Task: estimate the r²SCAN result for 24R-silicon carbide (R3m).
Answer: number of electrons in occupied 3p states per Si atom 2.0, number of electrons in occupied 2p states per C atom 3.8 and occupied C 2p band centre relative to the VBM -3.65 eV

Task: estimate the SevenNet-l3i5 (machine-learned potential) result for monoclinic V<sub>2</sub>Al<sub>3</sub> (C2/m) (remark: doubtful: it relaxed to a cell whose proportions differ from the given one's by over 8%).
Answer: Hill shear modulus 46.05 GPa, E<sub>VRH</sub> 122.8 GPa, VRH Poisson's ratio 0.333, longitudinal acoustic velocity (polycrystalline average) 6.584 km s⁻¹, shear sound speed (polycrystalline) 3.292 km s⁻¹ and Debye temperature from elastic wave velocities 453.1 K

Task: estimate the r2SCAN with HSE06 band edges result for Sr<sub>Ag</sub> in orthorhombic silver aluminum oxide (Pna2<sub>1</sub>) (reservoirs: phases into which the host would decompose).
Answer: formation energy (E<sub>F</sub> = E<sub>g</sub>/2) 0.67 eV

Task: estimate the PBEsol+D3(BJ) result for trigonal NaLiMgS<sub>2</sub> (P3m1).
Answer: volume 18 Å3/atom

Q: What does r²SCAN give for monoclinic gadolinium zirconate (C2/m) (for T = 300 K)?
A: The lattice thermal conductivity along the a axis within a single 100 nm grain is 3.9 W/m·K, the intragrain lattice thermal conductivity along b for a grain size of 100 nm is 3.2 W/m·K and the lattice thermal conductivity along the c axis within a single 100 nm grain is 3.2 W/m·K.

Task: estimate the r2SCAN+rVV10 result for MgTa2N4 (Cmcm).
Answer: G-modulus 105 GPa and modulus of elasticity 272 GPa

Task: estimate the r²SCAN result for cubic W<sub>3</sub>Re (Pm-3n).
Answer: net magnetization 0.0 Bohr magnetons per atom

Task: estimate the r2SCANh result for trigonal In<sub>2</sub>Al<sub>4</sub>As<sub>3</sub>Bi<sub>3</sub> (P3m1) (in the In<sub>2</sub>Al<sub>4</sub>As<sub>3</sub>Sb<sub>3</sub> lattice) (remark: doubtful: the k-mesh, or the interpolation on it, may be too coarse).
Answer: calculated minimum direct band gap 0.256 eV

Q: What does MACE-MPA-0 (machine-learned potential) give for rhombohedral PdNiO<sub>2</sub> (R-3m) ((0001)-plane biaxial strain: +1%, cell clamped out of plane)?
A: The lowest optical-branch frequency at the BZ center (negative for an imaginary mode) is 112.3 1/cm.

Q: What does r²SCAN give for Nb-1212 (Sr<sub>2</sub>GdCu<sub>2</sub>NbO<sub>8</sub>) (I4/mcm)?
A: The elastic constant C<sub>11</sub> is 308 GPa, the elastic constant C<sub>12</sub> is 105 GPa, the elastic constant C<sub>13</sub> is 75.1 GPa, the elastic constant C<sub>33</sub> is 204 GPa, the elastic constant C<sub>44</sub> is 58.4 GPa and the elastic constant C<sub>66</sub> is 107 GPa.

Q: What does r2SCAN+rVV10 give for monoclinic C<sub>12</sub>H<sub>14</sub>Cl<sub>4</sub>CuF<sub>2</sub>N<sub>2</sub> (P2<sub>1</sub>/c)?
A: The number of electrons in occupied 2p states per N atom is 3.9, the occupied N 2p band centre relative to the VBM is -8.49 eV, the number of electrons in occupied 1s states per H atom is 0.6, the occupied H 1s band centre relative to the VBM is -7.09 eV, the number of electrons in occupied 3d states per Cu atom is 9.4 and the occupied Cu 3d band centre relative to the VBM is -2.23 eV.

Task: estimate the r²SCAN result for Sc2AuIn (Fm-3m).
Answer: number of electrons in occupied 5p states per In atom 2.9 and occupied In 5p band centre relative to E<sub>F</sub> -2.40 eV

Q: What does r²SCAN give for tetragonal NbP<sub>2</sub>S<sub>8</sub> (P-4n2)?
A: The volume is 25 Å3/atom.
Measurements on NbP2S8 (P-4n2) find a volume of 23.78 Å³/atom (diffraction).

Task: estimate the r²SCAN result for Au5GaSb (P4/mmm).
Answer: calculated band gap in the presence of spin-orbit coupling 0.00 eV

Task: estimate the r²SCAN result for La2IrPd3As4 (P-4m2).
Answer: volume 19 Å3/atom

Task: estimate the r²SCAN result for monoclinic Au<sub>5</sub>Al<sub>2</sub> (C2/c).
Answer: bulk modulus 128 GPa

Q: What does r²SCAN give for orthorhombic Ba<sub>2</sub>SrCrN<sub>4</sub> (Pmmn)?
A: The zz component of the Ba electric-field-gradient tensor in its principal axis system is 10.0 ×10²¹ V/m², the EFG asymmetry parameter η at the Ba site is 0.48, the magnitude of the Ba quadrupole coupling constant is 57.3 MHz, the highest pure quadrupole resonance frequency of barium is 29.7 MHz, the zz component of the Sr electric-field-gradient tensor in its principal axis system is -10.5 ×10²¹ V/m² and the EFG asymmetry parameter η at the Sr site is 0.20.

Task: estimate the r2SCAN+rVV10 result for triclinic C<sub>20</sub>H<sub>18</sub>I<sub>2</sub>N<sub>2</sub>O<sub>6</sub>Pd (P-1).
Answer: convex hull distance ΔE<sub>hull</sub> 264 meV/atom, cohesive energy per atom 4.93 eV per atom, mass density 2.17 g/cm3 and formation enthalpy with spin-orbit coupling -0.229 eV per atom

Q: What does GGA-PBEsol give for a vanadium-on-silver substitution in orthorhombic AgCNS (1-in-8 replacement)?
A: The substitution energy is 0.5 eV.

Q: What does r2SCAN+U give for rhombohedral Cu<sub>3</sub>Ni(OH)<sub>6</sub>Br<sub>2</sub> (R-3m)?
A: The CBM effective mass is 15.00 m_0.

Q: What does r²SCAN give for monoclinic Zr<sub>2</sub>Rh<sub>2</sub>BiAs (Pm)?
A: The convex hull distance ΔE<sub>hull</sub> is 35 meV/atom, the cohesive energy per atom is 5.54 eV per atom, the mass density is 9.16 g/cm3 and the formation enthalpy with spin-orbit coupling is -0.942 eV per atom.

Q: What does r²SCAN give for cubic Cu<sub>3</sub>SbSe<sub>4</sub> (P-43m)?
A: The DOS at E<sub>F</sub> with SOC is 0.27 per eV per atom.

Task: estimate the r²SCAN result for tetragonal BaLaCuO<sub>4</sub> (I4mm).
Answer: arithmetic mean of the phonon frequencies 264 1/cm, Debye temperature θ<sub>D</sub> from the average phonon frequency 506 K, zero-point energy correction 49.0 meV/atom and specific heat c<sub>v</sub> at 298 K 0.370 J/(g K)

Q: What does r2SCAN with HSE06 band edges give for F<sub>O</sub> in monoclinic barium orthotitanate (Wyck. 4e, frac. coords 0.28 0.01 0.57, defect's lowest-energy growth limit) (remark: further charges may be stable)?
A: The formation energy (E<sub>F</sub> = E<sub>g</sub>/2) is -0.38 eV.